DFT results

According to DFT-r2SCAN, monoclinic Ca<sub>2</sub>Hf<sub>3</sub>S<sub>8</sub> [#12] has a slope of E<sub>g</sub> versus pressure of -34.4 meV/GPa, a calculated volumetric deformation potential of the energy gap of 2.05 eV, a calculated dE_g^dir/d ln V of 1.97 eV and a bulk modulus −V(∂P/∂V) of 59.6 GPa. According to DFT-r2SCAN, anatase-type SnO<sub>2</sub> [#141] has a slope of E<sub>g</sub> versus pressure of 55.3 meV/GPa, a calculated volumetric deformation potential of the energy gap of -9.10 eV, a calculated dE_g^dir/d ln V of -11.2 eV and a bulk modulus −V(∂P/∂V) of 165 GPa. In the lab, SnO2 (P42/mnm) shows a bulk modulus of 203 GPa (polycrystal, ultrasonic). According to DFT-r2SCAN, Na4InSbO6 [C2] has a slope of E<sub>g</sub> versus pressure of 59.3 meV/GPa, a calculated volumetric deformation potential of the energy gap of -5.20 eV, a calculated dE_g^dir/d ln V of -5.28 eV and a bulk modulus −V(∂P/∂V) of 87.6 GPa. According to r2SCAN+rVV10, triclinic C<sub>10</sub>H<sub>13</sub>NO<sub>2</sub>S [#2] has a slope of E<sub>g</sub> versus pressure of -7.5 meV/GPa, a calculated volumetric deformation potential of the energy gap of 0.08 eV, a calculated dE_g^dir/d ln V of -0.01 eV and a bulk modulus −V(∂P/∂V) of 10.2 GPa. At the r2SCAN+U level, monoclinic AgMo<sub>2</sub>O<sub>2</sub>(PO<sub>4</sub>)(P<sub>2</sub>O<sub>7</sub>) [#14] shows a slope of E<sub>g</sub> versus pressure of -7.5 meV/GPa, a calculated volumetric deformation potential of the energy gap of 0.44 eV, a calculated dE_g^dir/d ln V of -1.63 eV, a d(log moment)/d(log volume) of 0.07 and a bulk modulus −V(∂P/∂V) of 59.3 GPa. According to r2SCAN+rVV10, rhombohedral RbDyS<sub>2</sub> [#166] (remark: 4f levels left out) has a slope of E<sub>g</sub> versus pressure of -45.0 meV/GPa, a calculated volumetric deformation potential of the energy gap of 2.23 eV, a calculated dE_g^dir/d ln V of 2.28 eV and a bulk modulus −V(∂P/∂V) of 49.5 GPa. According to DFT-r2SCAN, rhombohedral NaSr<sub>3</sub>TaO<sub>6</sub> [#167] has a slope of E<sub>g</sub> versus pressure of 8.4 meV/GPa, a calculated volumetric deformation potential of the energy gap of -0.86 eV, a calculated dE_g^dir/d ln V of -0.86 eV and a bulk modulus −V(∂P/∂V) of 102 GPa. According to r2SCAN+rVV10, monoclinic C<sub>8</sub>H<sub>6</sub>Br<sub>2</sub>Cu<sub>2</sub>N<sub>4</sub> [#14] has a slope of E<sub>g</sub> versus pressure of 12.7 meV/GPa, a calculated volumetric deformation potential of the energy gap of -0.25 eV, a calculated dE_g^dir/d ln V of -0.60 eV and a bulk modulus −V(∂P/∂V) of 19.8 GPa.